With r2SCAN+U, we obtain for MnTiF8 in C2/m a density of 3.41 g/cm³ and an energy above competing phases of 57 meV/atom.
Calculations on YScSe2 in P-3m1 with r²SCAN yield a formation energy of -1.87 eV/atom.
Calculations on body-centered cubic rubidium with PET-OMAD-S (machine-learned potential) yield a volume of 84.5 Å³/atom. Experiment gives Rb (Im-3m) a volume of 88.56 Å³/atom (90 K, diffraction).
With GGA-PBE, we obtain for MoNiAs2 in P21/m a volume of 15.5 Å³/atom.
With GGA-PBEsol, we obtain for B2 nickel monoaluminide in Pm-3m a bulk modulus of 174 GPa. Experiment gives it a bulk modulus of 166 GPa.
Calculations on Mn3TiO6 in R3 with r2SCAN+rVV10 yield a net magnetic moment of 0.00 μB/atom.
Calculations on HfWCN in P3m1 (in the NbWCN lattice) with r²SCAN yield a resistivity times mean free path, ρλ (along c) of 130.6 10⁻¹⁶ Ω m².
Calculations on NiSBr in Pmmn with PBEsol+DMFT at 600 K, paramagnetic yield a mass enhancement by DMFT of 1.2, an electronic heat capacity coefficient γ by DMFT, per formula unit of 5.0 mJ/(mol K²), a largest instantaneous local moment along one axis by DMFT of 1.07 μB, a paramagnet's largest lasting local moment along one axis by DMFT of 0.1 μB and a paramagnet's gap by DMFT of 0.0 eV.
With r2SCAN+rVV10, we obtain for KH4Cl5 in P4/nbm a formation energy of -0.96 eV/atom.
With r2SCAN-D4, we obtain for beryllium zeolitic imidazolate framework with fluorine in the 2-position and hydrogen in the 4,5-positions a stiffness under even strain of 10.2 GPa and a density of 0.986 g/cm³.
With r²SCAN, we obtain for Na2CdO2 in Pnc2 a density of 4.44 g/cm³ and an energy above competing phases of 6 meV/atom.
With r²SCAN, we obtain for TlBa2TeO6 in Fm-3m a least plasma energy over polarisations of 3.13 eV, a share of sunlight that a flat surface absorbs of 69 % and a transmittance of daylight through a film 200 nm thick of 6 %.
Calculations on ZnGe2I6 in Pm with r2SCAN+D4 yield a volume of 36.5 Å³/atom.
Calculations on SrCa2Cl6 in P-31m with HSE06, on the structure from r2SCAN+rVV10 yield an electronic permittivity in HSE06 of 2.59.
With r2SCAN+rVV10, we obtain for Zr3P2Te2 in R-3m a net magnetic moment of 0.00 μB/atom.
Calculations on Gd2SnO2Cl4 in P4mm with r2SCAN+rVV10, calibrated yield an isomer shift of ¹¹⁹Sn of 4.00 mm/s.